Computed values

Task: estimate the r2SCAN + spin-orbit coupling result for ZnBi2O4 (space group C2/m, no. 12).
Answer: number density of carriers of each sign without doping at 900 K 7.3e+14 cm^-3

Q: What does r2SCAN+rVV10 give for MoSb (space group Pnma, no. 62)?
A: The ΔEf is 0.13 eV/atom.

Q: What does HSE06 hybrid DFT give for Sr2NiIrO6 (space group P1)?
A: The theoretical minimum direct energy gap is 1.99 eV.

Task: estimate the r2SCAN+rVV10 result for C10H20N2O6 (space group P2_1/c, no. 14).
Answer: elastic constant C11 15.7 GPa, elastic constant C12 11.1 GPa, elastic constant C13 9.3 GPa, elastic constant C22 19.5 GPa, elastic constant C23 6.0 GPa and elastic constant C33 24.1 GPa

Task: estimate the HSE06 hybrid DFT result for Sc4PSe3 (space group Pm-3m) (-2% biaxial strain in the (111) plane).
Answer: lowest q = 0 optical phonon frequency ν_opt (minus sign if imaginary) 79.44 cm⁻¹

Q: What does r2SCAN meta-GGA give for Co3Ni2 (space group R-3m)?
A: The Co 3d PDOS at EF (states/eV/Co atom) is 0.74 and the Ni 3d PDOS at EF (states/eV/Ni atom) is 0.88.

Q: What does r2SCAN meta-GGA give for ZrPaPb2O8 (space group Cmmm, no. 65)?
A: The V/N is 14.7 Å3/atom.

Q: What does r2SCAN+rVV10 with HSE06 band edges give for tetragonal Nb5Se4(100) deposited on SiC(110) (F-43m) (remark: this method failed a lab check: a barrier's change between two metals on one substrate)?
A: The n-type barrier height is 0.52 eV and the p-type barrier height is 1.70 eV.

Q: What does r2SCAN meta-GGA give for ordered Sr0.5Ca0.5O (space group R-3m, no. 166) (superlattice, 1/1 stacking)?
A: The electron effective mass m* is 0.54 mₑ.

Q: What does HSE06 hybrid DFT give for a random solid solution of Al1.25Y0.75O3 (space group R-3c, no. 167) (remark: The cell didn't keep the structure that is given, since its atoms moved up to 1.3 Å from their sites, so its values are those of a distorted form)?
A: The theoretical bandgap is 5.78 eV.
Experiment gives undoped Al1.25Y0.75O3 (Ia-3d) a band gap of 8.0 eV.

Q: What does r2SCAN + spin-orbit coupling give for TiV3Se8 (space group R-3m)?
A: The MAE density is -0.18 MJ/m³, the anisotropy energy E_ani is -0.094 meV per magnetic atom and the spin magnetization is 0.16 T.

Q: What does r2SCAN meta-GGA give for HfPt3 (space group Pm-3m) (on the lattice of TiPt3)?
A: The electron-phonon interaction constant lambda is 0.027 and the electron MFP at 300 K is 147.7 nm.

Q: What does r2SCAN meta-GGA give for the (101) surface of Au3Nd10As8O10 (space group I4/m, no. 87) (top layer Au, then Nd)?
A: The work function is 3.26 eV.

Task: estimate the r2SCAN meta-GGA result for RhSc2Ge2 (space group P4/mbm, no. 127) (remark: metallic, and in good metals electrons carry most of the heat).
Answer: bulk-to-shear modulus ratio 2.17, longitudinal sound velocity vL 5.65 km s⁻¹, transverse elastic wave velocity vt 3.02 km s⁻¹, average sound velocity 3.37 km s⁻¹, Debye temp. 388 K and minimum lattice thermal conductivity 0.97 W m-1 K-1

Q: What does r2SCAN meta-GGA give for CrNdAsO (space group P4/nmm, no. 129)?
A: The K0 is 82 GPa.

Task: estimate the r2SCAN meta-GGA result for PdYBa2O6 (space group Fm-3m, no. 225).
Answer: L* 49, CIELAB a* (+ red, − green) -1, colour coordinate b* -12 and C* (CIELAB color) 12

Task: estimate the r2SCAN meta-GGA result for BaSnP2O8 (space group P-3, no. 147).
Answer: ΔEf -2.59 eV/atom

Task: estimate the r2SCAN+rVV10 result for YSbTe (space group Pnma, no. 62).
Answer: electron effective mass m* 0.46 mₑ

Q: What does r2SCAN meta-GGA give for ZnGa2SiAs4 (space group I-42m) (at 300 K)?
A: The lattice contribution to the thermal conductivity is 25 W m-1 K-1, the lattice thermal conductivity κ_pure of isotopically pure material is 26 W m-1 K-1, the lattice thermal conductivity at a crystallite size of 100 nm is 9.1 W m-1 K-1, the lattice thermal diffusivity (D_lat) is 15 mm²/s, the volumetric heat capacity at constant volume is 1.71 MJ/(m³ K) and the heat-capacity-weighted phonon–phonon linewidth in per cent of frequency is 0.45.

Q: What does r2SCAN meta-GGA give for GaCdBa (space group P6_3/mmc, no. 194)?
A: The V/N is 30.7 Å3/atom.

Q: What does PET-OMAD-S (machine-learned potential) give for ZnSnSb2 (space group I-42d) (+3.6% biaxial strain in the (001) plane, other dimensions held)?
A: The lowest q = 0 optical phonon frequency ν_opt (minus sign if imaginary) is 47.45 cm⁻¹.

Task: estimate the r2SCAN meta-GGA result for Rb2TiP2O8 (space group P-3, no. 147).
Answer: average Rb Bader charge 0.89 e, average Ti Bader charge 2.47 e, average P Bader charge 3.88 e and average O Bader charge -1.50 e

Q: What does PET-OMat-S (machine-learned potential) give for RuNiLaSi2 (space group P4/nmm, no. 129)?
A: The C44 is 67.87 GPa, the Hill-averaged Poisson ratio is 0.293, the polycrystalline longitudinal sound velocity is 5.413 km s⁻¹, the transverse wave speed cT in a polycrystalline solid is 2.927 km s⁻¹ and the ΘD (elastic) is 378.4 K.

Task: estimate the r2SCAN meta-GGA result for Cu2SnS3 (dicopper tin trisulfide) (space group Imm2, no. 44).
Answer: elastic constant C44 41.8 GPa, elastic constant C55 40.3 GPa and elastic constant C66 17.6 GPa